Calculated properties

Calculations on K3Ag2CdCl9 in P-3m1 with r2SCAN+rVV10 yield an E_hull of 46 meV/atom, an E_coh of 2.93 eV per atom, a D(EF) of 0.21 per eV per atom, an unenhanced Sommerfeld coefficient γ of 7.5 mJ/(mol K²) and a crystal density of 3.24 g/cm3. Calculations on La2Mg4PdAg in Amm2 with DFT (r2SCAN) yield an E_hull of 2 meV/atom, an E_coh of 3.10 eV per atom, a D(EF) of 0.50 per eV per atom, an unenhanced Sommerfeld coefficient γ of 9.52 mJ/(mol K²) and a crystal density of 4.98 g/cm3. With DFT (r2SCAN), we obtain for Zn3Rh3O8 in R-3m an E_hull of 9 meV/atom, an E_coh of 4.34 eV per atom, a D(EF) of 0.20 per eV per atom, an unenhanced Sommerfeld coefficient γ of 6.4 mJ/(mol K²) and a crystal density of 6.86 g/cm3. With DFT (r2SCAN), we obtain for Mn3Co4Ge6 in Cmm2 an E_hull of 118 meV/atom, an E_coh of 4.07 eV per atom, a D(EF) of 0.28 per eV per atom, an unenhanced Sommerfeld coefficient γ of 8.6 mJ/(mol K²) and a crystal density of 8.06 g/cm3. Calculations on Zr5MoZn4 in P4/mmm with DFT (r2SCAN) yield an E_hull of 10 meV/atom, an E_coh of 4.27 eV per atom, a D(EF) of 0.54 per eV per atom, an unenhanced Sommerfeld coefficient γ of 12.8 mJ/(mol K²) and a crystal density of 7.29 g/cm3. With DFT (r2SCAN), we obtain for MnZr2Se4 in C2/m an E_hull of 11 meV/atom, an E_coh of 4.92 eV per atom, a D(EF) of 0.30 per eV per atom, an unenhanced Sommerfeld coefficient γ of 5.04 mJ/(mol K²) and a crystal density of 5.89 g/cm3. With DFT (r2SCAN), we obtain for La2Ir4AlSn3 in P-4m2 an E_hull of 89 meV/atom, an E_coh of 5.70 eV per atom, a D(EF) of 0.67 per eV per atom, an unenhanced Sommerfeld coefficient γ of 15.8 mJ/(mol K²), a crystal density of 11.18 g/cm3 and a SOC-corrected formation energy of -0.713 eV per atom. With DFT (r2SCAN), we obtain for NiTeS2 in R-3m an E_hull of 120 meV/atom, an E_coh of 3.41 eV per atom, a D(EF) of 0.47 per eV per atom, an unenhanced Sommerfeld coefficient γ of 4.44 mJ/(mol K²), a crystal density of 5.21 g/cm3 and a SOC-corrected formation energy of -0.201 eV per atom. Calculations on Sr4Ir in I41/amd with DFT (r2SCAN) yield an E_hull of 15 meV/atom, an E_coh of 3.04 eV per atom, a D(EF) of 0.61 per eV per atom, an unenhanced Sommerfeld coefficient γ of 7.15 mJ/(mol K²), a crystal density of 4.37 g/cm3 and a SOC-corrected formation energy of -0.152 eV per atom. With DFT (r2SCAN), we obtain for YbNi3 in R-3m an E_hull of 0.0 meV/atom, an E_coh of 4.27 eV per atom, a D(EF) of 1.64 per eV per atom, an unenhanced Sommerfeld coefficient γ of 15.48 mJ/(mol K²), a crystal density of 10.46 g/cm3 and a SOC-corrected formation energy of -0.301 eV per atom. Experiment gives YbNi3 (R-3m) a formation enthalpy of -104 kJ/mol, or -0.2695 eV/atom. With r2SCAN+rVV10, we obtain for La4CeP5 in I4/m an E_hull of 1 meV/atom, an E_coh of 5.70 eV per atom, a D(EF) of 0.44 per eV per atom, an unenhanced Sommerfeld coefficient γ of 10.3 mJ/(mol K²) and a crystal density of 5.19 g/cm3. With DFT (r2SCAN), we obtain for PdAs in P63/mmc an E_hull of 67 meV/atom, an E_coh of 3.78 eV per atom, a D(EF) of 0.43 per eV per atom, an unenhanced Sommerfeld coefficient γ of 2.02 mJ/(mol K²) and a crystal density of 8.64 g/cm3. With DFT (r2SCAN), we obtain for L21 Co2ZrAl an E_hull of 0.0 meV/atom, an E_coh of 5.20 eV per atom, a D(EF) of 0.24 per eV per atom, an unenhanced Sommerfeld coefficient γ of 2.28 mJ/(mol K²) and a crystal density of 6.98 g/cm3. With DFT (r2SCAN), we obtain for Sr2Mg2Al15 in R-3m an E_hull of 27 meV/atom, an E_coh of 3.32 eV per atom, a D(EF) of 0.34 per eV per atom, an unenhanced Sommerfeld coefficient γ of 15.2 mJ/(mol K²) and a crystal density of 2.83 g/cm3. Calculations on Zr6CrAs2 in P-62m with DFT (r2SCAN) yield an E_hull of 98 meV/atom, an E_coh of 5.46 eV per atom, a D(EF) of 0.81 per eV per atom, an unenhanced Sommerfeld coefficient γ of 17.28 mJ/(mol K²) and a crystal density of 6.91 g/cm3. With DFT (r2SCAN), we obtain for Ti10Ge3Sb3 in P-62m an E_hull of 59 meV/atom, an E_coh of 4.75 eV per atom, a D(EF) of 0.70 per eV per atom, an unenhanced Sommerfeld coefficient γ of 26.2 mJ/(mol K²), a crystal density of 6.33 g/cm3 and a SOC-corrected formation energy of -0.621 eV per atom. With r2SCAN+rVV10, we obtain for gallium bismuthide (GaBi) in P-1 an E_hull of 165 meV/atom, an E_coh of 2.62 eV per atom, a D(EF) of 0.35 per eV per atom, an unenhanced Sommerfeld coefficient γ of 1.66 mJ/(mol K²), a crystal density of 8.40 g/cm3 and a SOC-corrected formation energy of 0.184 eV per atom. With DFT (r2SCAN), we obtain for MgPd5Te in P4/mmm an E_hull of 0.0 meV/atom, an E_coh of 3.96 eV per atom, a D(EF) of 0.31 per eV per atom, an unenhanced Sommerfeld coefficient γ of 5.11 mJ/(mol K²), a crystal density of 9.56 g/cm3 and a SOC-corrected formation energy of -0.456 eV per atom. With DFT (r2SCAN), we obtain for TiW8 in I4/mmm an E_hull of 0.0 meV/atom, an E_coh of 7.66 eV per atom, a D(EF) of 0.31 per eV per atom, an unenhanced Sommerfeld coefficient γ of 6.48 mJ/(mol K²), a crystal density of 17.67 g/cm3 and a SOC-corrected formation energy of -0.050 eV per atom. Calculations on ZrRuGa2 in P21/m with DFT (r2SCAN) yield an E_hull of 65 meV/atom, an E_coh of 4.98 eV per atom, a D(EF) of 0.55 per eV per atom, an unenhanced Sommerfeld coefficient γ of 5.16 mJ/(mol K²) and a crystal density of 8.36 g/cm3. With r2SCAN+rVV10, we obtain for Sr2PtAs2 in C2/m an E_hull of 44 meV/atom, an E_coh of 4.39 eV per atom, a D(EF) of 0.34 per eV per atom, an unenhanced Sommerfeld coefficient γ of 3.95 mJ/(mol K²), a crystal density of 6.78 g/cm3 and a SOC-corrected formation energy of -1.154 eV per atom. Calculations on Ag2CdSnS4 in Pm with r2SCAN+rVV10 yield an E_hull of 74 meV/atom, an E_coh of 3.30 eV per atom, a D(EF) of 0.014 per eV per atom, an unenhanced Sommerfeld coefficient γ of 0.24 mJ/(mol K²), a crystal density of 4.90 g/cm3 and a SOC-corrected formation energy of -0.369 eV per atom. Experimentally, Ag2CdSnS4 (orthorhombic, Cmc21) has a density of 4.9521 g/cm³ (X-ray density). Experimentally, Ag2CdSnS4 (phase not stated) has a formation enthalpy of -383.3 kJ/mol (298 K). Calculations on Ti3GaN in Cmcm with DFT (r2SCAN) yield an E_hull of 0.0 meV/atom, an E_coh of 5.51 eV per atom, a D(EF) of 0.56 per eV per atom, an unenhanced Sommerfeld coefficient γ of 6.60 mJ/(mol K²) and a crystal density of 5.58 g/cm3. Calculations on Ca4La2As3O2 in I4/mmm with DFT (r2SCAN) yield an E_hull of 28 meV/atom, an E_coh of 4.91 eV per atom, a D(EF) of 0.29 per eV per atom, an unenhanced Sommerfeld coefficient γ of 7.5 mJ/(mol K²) and a crystal density of 4.54 g/cm3.